DFT results

cubic perovskite caesium magnesium fluoride
functional: HSE06
total magnetic moment per atom: 0.00 μB per atom

RuRhAs2 (Pmn2_1, No. 31)
functional: r²SCAN with the coupling to phonons
r2SCAN Sommerfeld coefficient: 3.50 mJ/(mol K²)

YInTe2Cl2 (Pc, No. 7), atomically thin sheet, 1 layer
functional: PBE+D3(BJ)
energy of cleavage: 0.21 J/m²

CsYCdTe3 (Cmcm, No. 63)
functional: r²SCAN+rVV10
total magnetic moment per atom: 0.00 μB per atom

MgZnO2 (P-4m2), 3 + 3 superlattice
functional: PET-MAD-S 1.6 (machine-learned potential)
cell volume per atom: 11.8 A^3/atom

GaInP2 (P3m1, No. 156)
functional: PBEsol+D3
directional harmonic mean hole mass ⟨1/m_h*⟩⁻¹: 0.190 m₀

ZrNi2Si2 (Fmmm, No. 69)
functional: PBEsol
compression modulus: 185 GPa

Li2Pt2ZnGe2 (Pmm2)
functional: r²SCAN, from the optical spectrum
ω_p,intra: 6.90 eV

B2 PdCu (Pm-3m)
functional: r2SCAN
compression modulus: 173 GPa

AcCmIn2Po4 (I-4m2, No. 119)
functional: r2SCAN
maximum local moment m_max: 6.93 μ_B
magnetisation μ_0M: 0.00 T
energy gain of the FM state over the most stable alternative spin configuration: -9 meV per magnetic atom

La2Sn2O7 (Fd-3m)
functional: r2SCAN
total magnetic moment per atom: 0.00 μB per atom

magnesium chromate(VI) (MgCrO4) (Cmcm, No. 63)
functional: r²SCAN+rVV10
total magnetic moment per atom: 0.00 μB per atom

In2Cu (P-3m1, No. 164)
functional: PBEsol
compression modulus: 63 GPa

NaAcSb2Te (P4/nmm)
functional: r²SCAN+rVV10
width of the spectral range with hyperbolic behavior: 1.44 eV
chroma C*: 25
L* value: 74
a* (+ red, − green): 0.00
yellowness (b*): 25
minimum plasma frequency over polarization directions: 0.93 eV

Na5Li4Ca3O4 (P-3m1, No. 164)
functional: r2SCAN
total magnetic moment per atom: 0.00 μB per atom

beta-hafnium chloronitride
functional: DD-r²SCANH with spin-orbit coupling
computed band-gap energy: 3.84 eV
expt.: band gap 3.5 eV (β, indirect, approximate)

NaHfS2 (R-3m, No. 166)
functional: r²SCAN+rVV10
transparency bandwidth above the lowest plasmon energy: 0.94 eV
width of the spectral range with hyperbolic behavior: 1.29 eV
chroma C*: 28
L* value: 39
a* (+ red, − green): 23
yellowness (b*): -16

lead chloroiodide (PbICl) (P4/nmm, No. 129)
functional: r²SCAN+rVV10
remark: without LO-TO splitting
highest optical phonon frequency at Γ: 217 cm^-1

InGaN2 (R3m, No. 160), +2.4% uniaxial strain along [0001]
functional: LDA
cell volume per atom: 13.4 A^3/atom

Y2B3H (R-3m, No. 166)
functional: r2SCAN
r2SCAN square-wire resistivity ρ (w = 8 nm, T = 300 K): 36.3 micro-ohm cm

KPdF3 (Pm-3m, No. 221)
functional: r2SCAN
density: 4.21 g/cm^3
cohesive energy (E_coh): 3.56 eV per atom
expt.: KPdF3 (orthorhombic, GdFeO3 type, Pnma): density 4.4 g/cm³ (calculated from X-ray cell)

CsNaS (P4/nmm, No. 129), at 0.5 GPa
functional: PBEsol
lowest ω_opt(Γ) (< 0 if imaginary): 55.08 cm^-1
directionally averaged lattice thermal conductivity κ_L at 300 K: 1.537 W m-1 K-1
κ_L (⊥ c, 300 K): 1.690 W m-1 K-1
c-axis κ_lat at 300 K: 1.231 W m-1 K-1
direction-averaged lattice contribution to the thermal conductivity at 300 K with every element isotopically pure: 1.538 W m-1 K-1

MgZn2S3 (P3m1, No. 156)
functional: LDA
CBM effective mass: 0.19 m₀

Mn2Au2SnSb (P-4m2, No. 115)
functional: r2SCAN
maximum local moment m_max: 4.35 μ_B
magnetisation μ_0M: 0.81 T
unsigned degree of spin polarisation at E_F: 61 %
energy gain of the FM state over the most stable alternative spin configuration: 85 meV per magnetic atom

O3-NaScO2 (R-3m), temperature: 300
functional: Boltzmann equation in r²SCAN
avg. lattice thermal conductivity (LTC) at 300 K with the r2SCAN meta-GGA: 12.6 W m-1 K-1
smallest principal value of the lattice thermal conductivity tensor at 300 K from the Boltzmann transport equation with r²SCAN: 6.93 W m-1 K-1
max-to-min anisotropy ratio of the phonon thermal conductivity at 300 K from r²SCAN BTE calculations: 2.22
mean relative spectral width of the phonon modes at 300 K from Boltzmann transport theory at the r²SCAN level: 1.7 %
off-diagonal fraction κ_OD/κ_L at 300 K (BTE, r2SCAN): 2 %

CaNiH3 (Pm-3m)
functional: r2SCAN
ΔE vs. competing phases: -22 meV atom⁻¹
electronic density of states at the Fermi level N(E_F): 0.16 per eV per atom

CsScI3 (P6_3/mmc, No. 194)
functional: r2SCAN
density: 4.44 g/cm^3
cohesive energy (E_coh): 3.23 eV per atom

Lu2ZnTiO6 (R3, No. 146)
functional: r2SCAN
cell volume per atom: 11.9 A^3/atom

SrBiMn2O6 (I4mm)
functional: r2SCAN
total magnetic moment per atom: 0.70 μB per atom

KNa2Li2Bi4 (P4/mmm, No. 123)
functional: r²SCAN+rVV10
total magnetic moment per atom: 0.00 μB per atom

dibarium nitride (Ba2N) (R-3m, No. 166), +3% biaxial strain in the (0001) plane, other dimensions held
functional: optB88-vdW
computed band-gap energy: 0.00 eV
expt.: unstrained Ba2N (R-3m): band gap 0 eV (metallic, no gap)

Nd2ThN3 (Immm, No. 71)
functional: PBEsol, Reuss's bound at 300 K
Reuss-averaged bulk modulus at 300 K (PBEsol): 157.4 GPa